Computed values

[DFT-PBE] gamma-molybdenum monocarbide: formation enthalpy = -0.20 eV atom⁻¹ [measured: formation enthalpy -8.4 kJ/mol, or -0.0435 eV/atom (simple hexagonal, 298 K)]
[DFT-PBEsol] tetragonal La1 Pb2 Sn1 (P4/mmm, #123): volume = 28.3 Å³ per atom
[DFT-PBEsol] orthorhombic ordered PtGe0.5Si0.5 (Pmc21, #26): cell parameter a = 3.665 Å, length of lattice vector b = 6.011 Å, c lattice constant = 5.650 Å
[DFT (r2SCAN)] Li4Ti3O8 (C2): calculated energy band gap = 2.42 eV
[DFT-PBEsol] orthorhombic Cd2 Pd1 Sr1 (Cmcm, #63): formation enthalpy = -0.48 eV atom⁻¹
[DFT-PBEsol] OsIr3PtBe3 (P4mm): volume = 11.6 Å³ per atom
[SevenNet-0+D3(BJ) (machine-learned potential)] tetragonal As1 Lu2 O8 P1 (I-4m2, #119), under biaxial strain of -1.6% in the (100) plane: volume = 11.7 Å³ per atom
[DFT-PBE] monoclinic Pd1 Pt5 Si3 (C2, #5), (100) surface, 6.1 Å slab: electronic density of states near the Fermi level (within about 0.2 eV) = 0.288 states/eV per atom
[r²SCAN+rVV10] hexagonal ordered PtSe0.5S1.5 (P63mc, #186): formation enthalpy = -0.44 eV atom⁻¹
[r²SCAN with spin-orbit coupling, self-consistent] LiMnTe2 (P-3m1): self-consistent r2SCAN magnetocrystalline anisotropy constant K = -1.73 MJ/m³, magnetocrystalline anisotropy energy (MAE) per magnetic atom from self-consistent r²SCAN calculations = -1.038 meV
[RPBE] tetragonal Cu1 Ga6 La2 Ni1 (P4mm, #99), (112) surface: DFT-RPBE adsorption energy E_ads of H = -0.28 eV
[r²SCAN+rVV10] orthorhombic Ba3 P4 (Fdd2, #43): volume = 29.8 Å³ per atom [measured: volume 29.74 Å³/atom (diffraction)]